[LDA] face-centered cubic Au, -1% biaxial strain in the (001) plane: density of states within about 0.2 eV of the Fermi level = 0.285 states/eV per atom, mean Fermi velocity = 13.34 10⁵ m/s, Drude plasma energy (mean over directions) = 8.916 eV, Drude plasma energy (in the basal plane) = 8.904 eV, Drude plasma energy (along c) = 8.941 eV, resistivity times mean free path, ρλ (mean over directions) = 8.361 10⁻¹⁶ Ω m² [experiment: unstrained Au (Fm-3m): plasma energy 9 eV, plasma energy 8.89 eV (Drude fit to optical data), plasma energy 8.9 eV (Drude fit with constant interband permittivity)]
[PET-OMAD-S (machine-learned potential)] TiWTaAl (space group F-43m): volume = 16.0 Å³/atom
[WC] MoP (space group P-6m2): volume = 14.2 Å³/atom [experiment: volume 14.35 Å³/atom (diffraction)]
[r2SCAN+U] LiCrMo2O8 (space group C2/m), element: Li: calculated band gap with all the Li removed = 0.65 eV
[r²SCAN] YZrCu4Si4 (space group P4/mmm): magnetic moment = 0.00 μB/atom
[r²SCAN] BaPb2F6 (space group P-31m): density = 5.81 g/cm³, energy above competing phases = 128 meV/atom, cohesive energy = 4.41 eV/atom
[r2SCAN+rVV10] NaLaHf2O6 (space group Fm-3m): volume = 13.6 Å³/atom
[r2SCAN+U] K3Mo5O15 (space group P4/mbm) (remark: the magnetic order is undecided): largest atomic moment = 0.36 μB, magnetisation = 0.09 T, size of the spin polarisation at Fermi level = 20 %
[r²SCAN] Sc2TcCo (space group Fm-3m): largest atomic moment = 1.36 μB, magnetisation = 0.00 T, size of the spin polarisation at Fermi level = 0.0 %, lead of parallel spins over the best other order = -175 meV per magnetic atom
[r2SCAN, from the Fermi surface] MoMn2B4 (space group Immm): mean plasma frequency = 4.54 eV
[r²SCAN] NbMoN2 (space group Pmm2): formation energy = -0.88 eV/atom
[r²SCAN] Li4MgSn2S7 (space group Cc): density = 2.73 g/cm³, energy above competing phases = -1 meV/atom, cohesive energy = 3.66 eV/atom
[a learned potential, on slabs that it relaxed and DFT didn't] LaNiSn2 (space group Cmcm): mean surface energy of the equilibrium shape, from slabs that a learned potential relaxed and DFT didn't = 1.14 J/m², share of the equilibrium shape on its main form of face, from slabs that a learned potential relaxed and DFT didn't = 48 %, flatness of the equilibrium shape, from slabs that a learned potential relaxed and DFT didn't = 1.01, elongation of the equilibrium shape, from slabs that a learned potential relaxed and DFT didn't = 1.14, sphericity of the equilibrium shape, from slabs that a learned potential relaxed and DFT didn't = 0.95
[r2SCAN+U] LiNiCr(BO3)2 (space group R3): magnetic moment = 0.09 μB/atom
[GW (G0W0@PBE)] LiScS2 (space group R-3m): calculated smallest direct gap = 4.206 eV
[LDA (VWN)] W2SSe3 (space group P2/m), two-dimensional crystal, 2 layers: calculated smallest direct gap = 1.420 eV
[PBEsol] BaPbZrNbO6 (space group P4mm), at 5 GPa: calculated band gap = 0.00 eV
[PBEsol] In2GaP2As (space group I-4m2): formation energy = -0.23 eV/atom
[HSE06] BaGe3P2S4 (space group P1): calculated least direct gap = 2.09 eV
[r²SCAN] HfW2Te4S2 (space group Pm): volume = 26.5 Å³/atom
[r2SCAN+rVV10] InSnCl3 (space group Cmcm): magnetic moment = 0.00 μB/atom
[PBEsol with the coupling to phonons] BaAlSi (space group P-6m2): Sommerfeld coefficient γ = 6.48 mJ/(mol K²)
[r2SCAN+rVV10] LiBaSb (space group P6_3/mmc): density = 4.66 g/cm³, cohesive energy = 3.36 eV/atom
[r2SCAN0] RbLi4F5 (space group I-4): calculated band gap = 10.38 eV
[r²SCAN] β-alumina-type CuAl11O17 (remark: without LO-TO splitting): highest zone-center phonon = 1231 cm-1
[r2SCAN+U] CuVF8 (space group P-1): volume = 13.3 Å³/atom
[PBE] perovskite DyCrO3: formation energy = -2.80 eV/atom
[PBE+U] Tl2NiMnCl6 (space group P4/mmm): density = 4.86 g/cm³
[r2SCAN+rVV10] Zr2(CN2)N2 (space group P-3m1): lowest optical vibration at Γ = 149 cm⁻¹, highest vibration at Γ, with the longitudinal shift = 2233 cm⁻¹
[PBEsol] HfGeSe (space group P4/nmm): phonon-limited resistivity at 300 K along the best direction = 13.87 μΩ cm, ratio of the highest to the lowest resistivity by direction = 6.27, phonon-limited resistivity at 77 K by Ziman's formula = 2.73 μΩ cm, rise of the phonon-limited resistivity with temperature at 300 K = 0.37 % per K, Drude lifetime of the electrons at 300 K = 27.8 fs, plasma energy in PBEsol = 3.02 eV
[the Bethe-Salpeter equation (on r2SCAN's bands)] beta-MgCl2 (space group P-3m1): binding energy of the lowest singlet exciton by the Bethe-Salpeter equation = 0.669 eV, height of the first bright exciton above the lowest singlet = 0.000 meV, total oscillator strength of the first bright exciton = 2.43 per nm³, height of the lowest singlet exciton above the lowest triplet = 227.9 meV
[mBJ] rocksalt NaF (space group Fm-3m), at 3 GPa (remark: doubtful): hole mass (harmonic mean over directions) = 3.572 m_e